AlB2-type hafnium diboride (space group P6/mmm, No. 191) by DFT-r2SCAN -> electron–phonon coupling constant λ 0.14, share of the total EPC constant due to the three lowest-frequency phonon branches 51 %, Tc 0.00 K, Tc^aniso 0.00 K, electronic heat capacity coefficient renormalised by electron-phonon coupling 0.68 mJ/(K² mol of formula units), spin-summed density of states at the Fermi energy 0.08 per eV per atom [experimental value: Sommerfeld coefficient 0.999 mJ/(mol K²)]
CsCl-type TiFe by DFT-r2SCAN -> electron–phonon coupling constant λ 0.10, share of the total EPC constant due to the three lowest-frequency phonon branches 47 %, Tc 0.00 K, Tc^aniso 0.00 K, electronic heat capacity coefficient renormalised by electron-phonon coupling 0.97 mJ/(K² mol of formula units), spin-summed density of states at the Fermi energy 0.19 per eV per atom [experimental value: Sommerfeld coefficient 0.18 mJ/(mol K²) (CsCl type, annealed)]
gold (space group Fm-3m, No. 225) by PBEsol + SOC -> electron–phonon coupling constant λ 0.19, Tc 0.00 K, Tc^aniso 0.00 K, electronic heat capacity coefficient renormalised by electron-phonon coupling 0.84 mJ/(K² mol of formula units), spin-summed density of states at the Fermi energy 0.30 per eV per atom, Drude plasma frequency 8.6 eV [experimental value: electron–phonon coupling constant 0.13 (femtosecond pump-probe reflectivity), Sommerfeld coefficient 0.7 mJ/(mol K²) (low-temperature specific heat), plasma energy 9.03 eV (Drude fit by eye to infrared optical constants)]
β-Nb2C (space group P-31m) by DFT-r2SCAN -> electron–phonon coupling constant λ 0.33, share of the total EPC constant due to the three lowest-frequency phonon branches 22 %, Tc 0.00 K, Tc^aniso 0.00 K, electronic heat capacity coefficient renormalised by electron-phonon coupling 3.3 mJ/(K² mol of formula units), spin-summed density of states at the Fermi energy 0.35 per eV per atom [experimental value: Nb2C (orthorhombic): Sommerfeld coefficient 0.84 mJ/(mol K²) (low-temperature specific heat)]
Ti2AlN (space group P63/mmc, No. 194) by DFT-r2SCAN -> electron–phonon coupling constant λ 0.28, share of the total EPC constant due to the three lowest-frequency phonon branches 14 %, Tc 0.00 K, Tc^aniso 0.00 K, electronic heat capacity coefficient renormalised by electron-phonon coupling 5.5 mJ/(K² mol of formula units), spin-summed density of states at the Fermi energy 0.46 per eV per atom [experimental value: Sommerfeld coefficient 5.92 mJ/(mol K²) (MAX phase, low-temperature heat capacity)]
hcp magnesium metal (space group P63/mmc, No. 194) by DFT-r2SCAN -> electron–phonon coupling constant λ 0.23, share of the total EPC constant due to the three lowest-frequency phonon branches 38 %, Tc 0.00 K, Tc^aniso 0.00 K, electronic heat capacity coefficient renormalised by electron-phonon coupling 1.1 mJ/(K² mol of formula units), spin-summed density of states at the Fermi energy 0.38 per eV per atom [experimental value: electron–phonon coupling constant 0.29 (hcp, tunnelling, proximity tunnel effect), Sommerfeld coefficient 1.26 mJ/(mol K²)]
hcp elemental silver by DFT-r2SCAN -> electron–phonon coupling constant λ 0.15, share of the total EPC constant due to the three lowest-frequency phonon branches 49 %, Tc 0.00 K, Tc^aniso 0.00 K, electronic heat capacity coefficient renormalised by electron-phonon coupling 0.72 mJ/(K² mol of formula units), spin-summed density of states at the Fermi energy 0.26 per eV per atom [experimental value: Ag (Fm-3m): electron–phonon coupling constant 0.13 (recommended thermodynamic lambda), Sommerfeld coefficient 0.645 mJ/(mol K²) (low-temperature heat capacity)]